Calculated properties

hexagonal ZrP [P63/mmc] was studied in r2SCAN, where its net magnetic moment μ equals 0.00 μ_B/atom. trigonal CoNiIr₄Si₄ [#164] (superlattice period 2 + 2) was studied in r2SCAN, where its cell volume per atom equals 13.3 Å³/atom. Within r2SCAN+U, monoclinic LuCrO₂ [#13] is found to have an energy separation to the next valence band of the same spin of 0.40 eV. Within r2SCAN, orthorhombic CaAu₁₀Sn [#47] is found to have a plasma frequency of 4.72 eV, a root mean square (RMS) electron velocity on the Fermi surface of 6.93 ×10⁵ m/s, a bulk resistivity × electron mean free path of 16.3 ×10⁻¹⁶ Ω m², a plasma frequency along the direction where it is lowest of 4.02 eV, a plasma frequency along the direction where it is highest of 5.62 eV and a ρλ product along the best axis of 12.6 ×10⁻¹⁶ Ω m². Within r2SCAN+rVV10 with HSE06 band edges, tantalum (110) bonded to polar orthorhombic hafnia-type hafnium oxide (100) is found to have an n-type SBH of 1.75 eV. Within r2SCAN, trigonal K₃V₅O₁₄ [#157] is found to have a cell volume per atom of 14.9 Å³/atom. Measurements on it find a volume of 14.72 Å³/atom (100 K, diffraction). a half-Heusler DyNiSb (110)/rhombohedral Ba₂BiSbO₆ (101̄4) junction was studied in r2SCAN+rVV10, where its ideal work of separation equals 2.19 J m⁻², its minimum distance across the interface d_min equals 2.03 Å and its interfacial dipole energy equals 0.356 eV. Within r2SCAN+rVV10 with HSE06 band edges, a Mg-on-Zn antisite (Mg_Zn) in tetragonal ordered Mg₀.₂₅Cd₀.₅Zn₀.₂₅Se [#82] (in the growth limit that most favours this defect) is found to have a midgap formation energy of 0.00 eV.